## tetragonal FeLiS2 (I-42d)
HSE06 results
calculated lowest direct bandgap: 2.71 eV

## trigonal Ge2Sb2Se5 (P-3m1), isolated sheet, 2-layer
r2SCAN+rVV10 results
cleaving energy: 0.30 J/m2

## tetragonal potassium bismuth sulfide (I4_1/amd)
HSE06+D3 results
calculated lowest direct bandgap: 1.49 eV
ρ: 5.17 g/cm³
E_compound − E_competing phases: 117 meV/atom
measured: KBiS2 (alloy, Fm-3m): band gap = 1.23 eV (diffuse reflectance)

## tetragonal TiTaC2 (P4/nmm), m/n superlattice, m = 2, n = 2
PBEsol results
density of electronic states g(E) within roughly 0.4 eV on either side of the Fermi level: 0.264 states/eV per atom

## trigonal Cd2CuLuSe4 (P3m1)
r2SCAN+rVV10 results
ΔH_f: -1.01 eV per atom

## Cs2InBrF4 (P4/mmm)
r2SCAN+rVV10 results
volume per atom: 23.6 Å³ per atom

## monoclinic YSiTe3 (P2_1/c)
r2SCAN+rVV10 results
ρ: 5.50 g/cm³
cohesive energy E_c: 4.21 eV per atom

## hexagonal KCdCO3F (P-6m2)
HSE06 results
calculated energy gap: 3.84 eV
measured: optical gap = 5.46 eV (powder, UV-vis diffuse reflectance)

## cubic cobalt chloride (Fd-3m)
r2SCAN+rVV10 results
ΔH_f: -1.06 eV per atom
measured: CoCl2 (CdCl2 type, R-3m): formation enthalpy = -313 kJ/mol

## rhombohedral ordered InTe0.5Se0.5 (R3m), isolated sheet, 2-layer
rev-vdW-DF2 results
cleaving energy: 0.27 J/m2

## 3C-silver, biaxially strained by -1.5% in the (001) plane
WC results
in-plane ρλ product: 8.359 10⁻¹⁶ Ω m²
ρλ product along [001]: 8.290 10⁻¹⁶ Ω m²

## rhombohedral lutetium sulfide (R-3c)
r2SCANh results
calculated energy gap: 3.50 eV
measured: band gap = 3.2 eV

## trigonal AlSiCN (P3m1)
r2SCAN results
net magnetization: 0.00 μB/atom

## half-Heusler SnPtTh
r2SCAN+rVV10 results
shear modulus G: 47 GPa
Young's modulus (Y): 125 GPa

## RhPtRuAl3 (P4mm)
PBEsol results
volume per atom: 13.5 Å³ per atom

## hexagonal Co3Si (P6_3/mmc)
r2SCAN results
ρ: 8.03 g/cm³
E_compound − E_competing phases: 98 meV/atom
cohesive energy E_c: 4.86 eV per atom
density of states at the Fermi level: 0.57 per eV per atom